First-principles data

SnB₂O₃F₂ [P31m], O_F, in the growth that favours it most by r2SCAN+rVV10 with HSE06 band edges => defect formation energy with EF halfway between the VBM and CBM 0.25 eV
Be₂GeSiN₄ (102) [I4̄] by r2SCAN meta-GGA (remark: may be polar) => surface energy γ 2.66 J/m2
strontium calcium oxide Sr₃CaO₄ [Cmmm], Sr 3d, reference: strontium, in space group 225 by r2SCAN meta-GGA => EB referred to the valence-band maximum (VBM) 130.80 eV, core-level shift -3.40 eV, initial-state contribution to the core-level shift -5.04 eV, final-state relaxation component of ΔBE 1.64 eV
cerussite (PbCO3) [Pnma], Bi on Pb's site by r2SCAN with HSE06 band edges (remark: further charges may be stable) => (+1/0) donor level above the valence band 3.43 eV, donor ionization energy (+1/0) 1.20 eV
Mn2AlB2 MAB phase [Cmmm] by BEEF-vdW => N(E) within ~0.2 eV of EF 0.494 states/eV per atom, spin polarization near EF 25.44 %, largest atomic spin magnetic moment 0.395 μB; vs experimental value: ordered moment = 0.71 μB (for Mn, 1.6 K, neutron powder diffraction)
InAlAs (In content 87.5%)–InAsP (P content 87.5%) heterointerface, (110) orientation, at the in-plane lattice constant of InAs₀.₁₂₅P₀.₈₇₅ by HSE06 with spin–orbit coupling => conduction-band offset (InAs₀.₁₂₅P₀.₈₇₅ minus In₀.₈₇₅Al₀.₁₂₅As) 0.167 eV, valence-band offset (In₀.₈₇₅Al₀.₁₂₅As minus InAs₀.₁₂₅P₀.₈₇₅) 0.440 eV, calculated energy gap of In₀.₈₇₅Al₀.₁₂₅As 0.620 eV, calculated energy gap of InAs₀.₁₂₅P₀.₈₇₅ 1.227 eV
cesium protactinium oxide Cs₅PaO₆ [C2/m] by r2SCAN+rVV10 => magnitude of the Pa spin magnetic moment with spin-orbit coupling 0.16 μB, magnitude of the O spin magnetic moment with spin-orbit coupling 0.23 μB, total spin magnetic moment with spin-orbit coupling 1.67 μB per formula unit
silver magnesium indium telluride AgMg₂InTe₄ [I4̄2m] by r2SCAN with spin–orbit coupling => thermoelectric power of the undoped crystal at 900 K with density-of-states scattering -790 μV/K
paraelectric SbSI [Pnma], electrons by r2SCAN with spin–orbit coupling => Seebeck coefficient at 900 K and a carrier concentration of 1e+18 cm⁻³ -652 μV/K, Seebeck coefficient at 900 K and a carrier concentration of 1e+19 cm⁻³ -454 μV/K, Seebeck coefficient at 900 K and a carrier concentration of 1e+20 cm⁻³ -258 μV/K, Seebeck coefficient at 900 K and a carrier concentration of 1e+21 cm⁻³ -86 μV/K
Sr2CaPbSe4 [P2/m], Al substituting for Pb, 1 in 4 by r2SCAN+rVV10 => total magnetization of the cell 1 μB, largest atomic spin magnetic moment 0.434 μB
Li2PtS2 [Immm] by HSE06 hybrid DFT => calculated Eg (direct) 2.31 eV, calculated band gap with SOC 1.71 eV, calculated smallest direct gap including spin–orbit coupling (SOC) 2.34 eV
gadolinium indium selenide GdInSe₂ [R3̄m] by PBEsol+SOC => calculated electronic band gap 0.00 eV
K₃ClF₂ [Immm] by HSE06 hybrid DFT => calculated electronic band gap 6.69 eV
P4/mmm SrNb4O6(001) on R-3m RbSmSe2(11-20) by r2SCAN+rVV10 with HSE06 band edges (remark: this method failed a lab check: a barrier's change between two metals on one substrate; 4f levels left out) => φBn 0.151 eV, φBp 2.36 eV
Cd4As2Br3 [Pa-3] by vdW-DF3-opt2 => calculated electronic band gap 0.93 eV
copper niobium selenide Cu₂NbSe₄ [P4̄2m] by r2SCAN+rVV10 => PDOS(EF) of copper 3d orbitals per eV per atom of Cu 0.49, PDOS(EF) of niobium 4d orbitals per eV per atom of Nb 0.14, PDOS(EF) of selenium 4p orbitals per eV per atom of Se 0.74
intermetallic HfFe₄Sn [F4̄3m] by r2SCAN meta-GGA (remark: metallic, and in good metals electrons carry most of the heat) => ratio of bulk modulus to shear modulus 1.42, P-wave velocity VP 4.04 km/s, transverse speed of sound 2.43 km/s, mean sound speed 2.69 km/s, Debye temperature θD 327 K, κ_min 0.83 W/m-K
DyVO4 [I41/a], at 300 K by r2SCAN meta-GGA => κ_lat (a axis) 7.1 W/m-K, LTC along the b-axis 7.1 W/m-K, LTC along the c-axis 5.9 W/m-K
stibioclaudetite (SbAsO3) [P21/c] by r2SCAN+rVV10 => density ρ 5.12 g/cm3, decomposition energy (negative if stable) -15 meV per atom, cohesive energy (E_coh) 4.27 eV per atom
intermetallic Ti₄TaOs (112̄) [C2/m] by r2SCAN meta-GGA => work function 4.43 eV
HfNb3 [Immm] by r2SCAN meta-GGA => EFG tensor eigenvalue Vzz for Hf -3.52 ×10²¹ V/m², electric field gradient asymmetry η at the hafnium nucleus 0.11, absolute value of eQV_zz/h at the hafnium nucleus 287 MHz, highest nuclear quadrupole resonance frequency of hafnium 61.3 MHz
Ge₆Si₅C₃ [Cm] by HSE06 hybrid DFT (remark: doubtful) => calculated electronic band gap 0.24 eV
NbLiTeO₆ [R3] by r2SCAN meta-GGA => effective mass of electrons 0.69 m_0
intermetallic BaPdBi₃ [Pmn2₁] by r2SCAN+rVV10 => ε2^inter(0.5 eV) 55, ε2^inter(0.75 eV) 34, ε2^inter(1 eV) 35, ε2^inter(1.25 eV) 25, ε2^inter(1.5 eV) 23, ε2^inter(2 eV) 19
yttrium carbide Y₃C₄ [P4/mnc] by r2SCAN meta-GGA => ω_max 1675 1/cm, average phonon frequency 386 1/cm, Debye temperature from the mean lattice vibrational frequency 740 K, width of the largest phonon bandgap 472 1/cm, zero-point energy 71.7 meV per atom, mass-specific isochoric heat capacity at 298 K 0.424 kJ/(kg K)
intermetallic Nb₅Ir₄Zn [P4/mmm] by r2SCAN meta-GGA => N(EF) 0.79 per eV per atom
YPd14Au [P4/mmm] by r2SCAN meta-GGA => average net Bader charge per Y atom 1.72 e, average net Bader charge per Pd atom -0.11 e, average net Bader charge per Au atom -0.18 e
ZnTeO₄ [P2/c], on the lattice of ZnWO4 by HISS => lowest Γ-point phonon frequency excluding acoustic modes (imaginary reported as negative) 124.9 1/cm
SrSn2Te3 [P-3m1] by r2SCAN+rVV10 and r2SCAN => Froehlich coupling parameter of the electron polaron 0.810, e⁻ polaron binding energy 12 meV, electron polaron mass 0.23 m_0, Fröhlich α (holes) 0.735, hole polaron binding energy 11 meV, hole-polaron mass m_pol 0.19 m_0
Ni2RhTe2 [P21/m] by r2SCAN meta-GGA => heat of formation -0.20 eV per atom
amorphous SiC₀.₆₁₃ (mass density 2.555 g cm⁻³) by r2SCAN+rVV10 (remark: a learned potential made the glass) => k_min(300 K) in the Cahill-Pohl model 1.4 W/m-K, κ_min (Cahill-Pohl, high-T limit) 1.9 W/m-K, longitudinal sound speed cL 8.99 km/s, transverse elastic wave velocity 5.76 km/s
In₂Cu₂Rh₂ZrHf [P4̄m2] by r2SCAN meta-GGA => EFG tensor eigenvalue Vzz for Hf 1.03 ×10²¹ V/m², electric field gradient asymmetry η at the hafnium nucleus 0.00, absolute value of eQV_zz/h at the hafnium nucleus 84.3 MHz, highest nuclear quadrupole resonance frequency of hafnium 18.1 MHz, EFG tensor eigenvalue Vzz for Zr -0.31 ×10²¹ V/m², electric field gradient asymmetry η at the zirconium nucleus 0.00